Computed values

## CoInSn4 (C2/c)
DFT-r2SCAN results
ρ<sub>calc</sub>: 7.55 g cm⁻³

## TlCuGa<sub>2</sub>Te<sub>4</sub> (I-42m, #121)
DFT-PBEsol results
ΔE<sub>f</sub>: -0.09 eV/atom

## HgInPSe (R3m, #160)
r2SCAN+rVV10 results
ΔE<sub>f</sub>: -0.31 eV/atom

## InBi (I4/m)
r2SCAN+rVV10 results
ρ<sub>calc</sub>: 9.06 g cm⁻³

## BeO (Pm-3n)
DFT-r2SCAN results
atomic volume: 8.3 Å³/atom
measured: BeO (P63mc): volume = 6.90 Å³/atom (diffraction)

## trigonal SiO<sub>2</sub>(01-11) on top of tetragonal AlInAs<sub>2</sub>(100) [zincblende (110)]
r2SCAN+rVV10 results
shortest distance across the interface: 1.72 angstrom

## Ruddlesden-Popper Ba<sub>4</sub>Zr<sub>3</sub>S<sub>10</sub> (I4/mmm, #139)
r2SCAN+rVV10 results
ρ<sub>calc</sub>: 4.26 g cm⁻³
E<sub>compound</sub> − E<sub>competing</sub> phases: 13 meV atom⁻¹
E<sub>coh</sub>: 5.56 eV/atom

## Na<sub>3</sub>AlAsP (C2/m, #12)
PET-OMAD-S+D3(BJ) (machine-learned potential) results
remark: doubtful: it relaxed to a cell whose proportions differ from the given one's by over 8%
transverse sound velocity v<sub>t</sub> of the polycrystalline aggregate: 2.492 km/s
Debye temperature from elastic constants: 298.3 K

## Y2ScN3 (P-3m1), (10-12) surface, atoms: as cut
HSE06, as a correction to r2SCAN results
surface HSE06-calculated ionization energy (IE): 3.95 eV
surface EA (HSE06): 2.97 eV

## Zr<sub>3</sub>TiZn<sub>2</sub> (Cmmm, #65)
DFT-r2SCAN results
worst-axis resistivity scaling figure of merit ρ<sub>0</sub> × λ: 21.6 ×10⁻¹⁶ Ω m²

## Si<sub>5</sub>C<sub>3</sub> (I-42m, #121), +1.5% [001] uniaxial strain
DFT-HSE06 results
computed E<sub>g</sub>: 0.97 eV

## Ba2Zn2As2O (P63/mmc)
DFT-r2SCAN results
maximum polar LO phonon wavenumber: 457 cm^-1